## InBi (space group P4/mmm), (211) surface
DFT-PBEsol results
γ_surf: 0.4 J/m²

## Sc2NiAuC (space group P4/mmm)
DFT (r2SCAN) results
3d-projected local density of states at the Fermi level per eV per scandium atom: 0.68
3d-projected local density of states at the Fermi level per eV per nickel atom: 0.82
5d-projected local density of states at the Fermi level per eV per gold atom: 0.048
2p-projected local density of states at the Fermi level per eV per carbon atom: 0.33

## TeSeO (space group P2_1/m, no. 11)
r²SCAN+rVV10 shifted to the HSE06 gap results
calculated absorption edge offset above E_g: 0.24 eV
absorption threshold for vertical transitions at α = 10 μm⁻¹: 2.66 eV
589 nm absorption coefficient due to k-conserving transitions: 0.42 per μm
ideal solar cell efficiency for a 0.5 μm thick absorber with direct absorption only: 16.4 %

## ThSi2-type barium digermanide (space group I4_1/amd, no. 141)
DFT (r2SCAN) results
a-axis resistivity at 300 K: 95 micro-ohm cm
c-axis resistivity at 300 K: 170 micro-ohm cm

## Ga2Al2NP3 (11-20) surface (space group R3m, no. 160), d_slab = 5.5 Å
HISS results
remark: doubtful: it includes the strain energy of another functional's geometry
γ_surf: 0.8 J/m²

## alpha-Bi2O2(SeO3) (space group Aem2)
DFT (r2SCAN) results
powder d_eff: 1.25 pm/V
maximum SHG coefficient d for parallel pump and harmonic polarizations: 2.11 pm/V
Miller's rule coefficient Δ: 0.023 pm/V

## NbSe2Cl2, nanosheet, uniaxial strain of -2% in the sheet plane, transverse to the shortest primitive vector
PBEsol+DMFT results
largest long-lived d-shell local moment in the paramagnetic state: 0.067 μB
largest instantaneous d-shell magnetic moment: 1.578 μB

## Li2InAlF6 (space group Imm2, no. 44)
DFT (r2SCAN) results
mean atomic volume: 13 Å^3/atom

## MnPd6Cu3 (space group P2_1/m, no. 11)
DFT (r2SCAN) results
number of electrons in occupied 3d states per Mn atom: 5.4
occupied Mn 3d band centre relative to E_F: -3.05 eV
number of electrons in occupied 4d states per Pd atom: 9.4
occupied Pd 4d band centre relative to E_F: -2.60 eV
number of electrons in occupied 3d states per Cu atom: 9.8
occupied Cu 3d band centre relative to E_F: -2.10 eV

## oxygen (space group Cmcm, no. 63), relaxed from Cmcm
HSE06+D3(BJ) results
remark: doubtful: it relaxed to a cell whose proportions differ from the given one's by over 8%
mean atomic volume: 13 Å^3/atom

## SrCa2Si3O9 (space group P-1, no. 2)
DFT (r2SCAN) results
modulus of rigidity (G): 48.1 GPa
tensile modulus: 121 GPa
Poisson coefficient: 0.26
mass per unit volume: 3.43 g cm⁻³
bulk modulus of elasticity: 82.8 GPa
universal anisotropy index A^U: 0.50

## Ba2YInSe5 (space group Cmc21), at 300 K
r²SCAN+rVV10 results
median MFP of heat-carrying phonons: 22 nm
median v_g of heat-carrying phonons: 1.7 km s⁻¹
thermal-conductivity-weighted median phonon lifetime: 13 ps

## Sr3Zr2O7 (space group I4/mmm, no. 139), conduction-band electrons
HSE06 with spin–orbit coupling results
Seebeck coefficient at 300 K and a carrier concentration of 1e+18 cm⁻³: -480 μV/K
Seebeck coefficient at 300 K and a carrier concentration of 1e+19 cm⁻³: -282 μV/K
Seebeck coefficient at 300 K and a carrier concentration of 1e+20 cm⁻³: -95 μV/K
Seebeck coefficient at 300 K and a carrier concentration of 1e+21 cm⁻³: -20 μV/K

## rock-salt stannous sulfide (space group Fm-3m, no. 225), mobile holes (h⁺)
r²SCAN with spin–orbit coupling results
remark: The undoped crystal's own electrons and holes change the coefficient by 10 μV/K or more up to 10¹⁹ per cm³ at 300 K, up to 10²⁰ at 600 K and up to 10²⁰ at 900 K, and the second set's often at heavier doping and lower temperature too. Those values, of which some even have their sign reversed, hang on the gap, and on giving electrons and holes the same relaxation time. r2SCAN usually makes a gap too narrow. HSE06 gives these bands a gap of 0.15 eV
Seebeck coefficient at 600 K and a carrier concentration of 1e+18 cm⁻³: -25 μV/K
Seebeck coefficient at 600 K and a carrier concentration of 1e+19 cm⁻³: 37 μV/K
Seebeck coefficient at 600 K and a carrier concentration of 1e+20 cm⁻³: 136 μV/K
Seebeck coefficient at 600 K and a carrier concentration of 1e+21 cm⁻³: 68 μV/K

## LaY2Pt2 (space group P4/mbm, no. 127)
DFT (r2SCAN) results
mean atomic volume: 25 Å^3/atom

## GeSb2Te4(0001) grown on B(10-11)
r²SCAN+rVV10 results
shortest interatomic distance across the interface: 2.29 Å

## ε-dititanium nitride
GFN1-xTB (tight binding) results
mean atomic volume: 12 Å^3/atom
lab value: volume 12.37 Å³/atom (diffraction)

## wolframite-type iron(III) vanadate (space group P2/c, no. 13)
BLYP results
remark: doubtful: it includes the strain energy of another functional's geometry
formation energy: -2.1 eV per atom
lab value: FeVO4 (P-1): formation enthalpy -277.72 kcal/mol, or -2.0072 eV/atom (298 K)

## rhenium dioxytrifluoride (011) surface (space group Cmce, no. 64)
r²SCAN+rVV10 results
γ_surf: 0.1 J/m²

## TiPdAl5 (space group P4/mmm, no. 123)
DFT (r2SCAN) results
modulus of rigidity (G): 60.9 GPa
tensile modulus: 156 GPa
Poisson coefficient: 0.28
mass per unit volume: 4.22 g cm⁻³
bulk modulus of elasticity: 117 GPa
universal anisotropy index A^U: 0.28

## K2Zn3Se4 (space group Ibam, no. 72), neutral zinc-site vacancy
r²SCAN+rVV10 results
total magnetic moment difference (cell with one vacancy minus perfect cell): 0.00 μB

## Mg(0001) grown on In(101)
r²SCAN+rVV10 results
work of separation per unit area: 1.15 J/m²
shortest interatomic distance across the interface: 2.92 Å
contact potential difference Φ(Mg) − Φ(In): -0.0742 eV

## LaNi2Ir3 (space group P6/mmm), (30-31) surface, no spin
DFT (r2SCAN) results
workfunction: 4.2 eV

## CuPt-type InGaP2, 300 K
DFT (r2SCAN) results
lattice thermal conductivity: 45 W/mK
lattice thermal conductivity κ_l in the absence of isotopic disorder: 46 W/mK
lattice contribution to the thermal conductivity with 100 nm grains: 14 W/mK
phonon thermal diffusivity: 28 mm²/s
ρc_v: 1.61 MJ/(m³ K)
anharmonic phonon line width in % of frequency (heat-capacity-weighted average): 0.49